At the rev-vdW-DF2 level, AuCl3 (auric chloride) (space group P2_1/c) ((001) biaxial strain, ε = +2.25%) shows a volume of 26.4 Å3/atom. As measured, unstrained AuCl3 (P21/c) has a volume of 26.81 Å³/atom (diffraction).

According to DFT-HSE06, Ga3CoY2 (space group Cm) has a volume of 19.0 Å3/atom.

According to DFT-r2SCAN, RhMgKF6 (space group Imma) has a volume of 14.9 Å3/atom.

According to DFT-PBEsol, GaAl2As2Sb (space group Imm2) has a volume of 24.8 Å3/atom.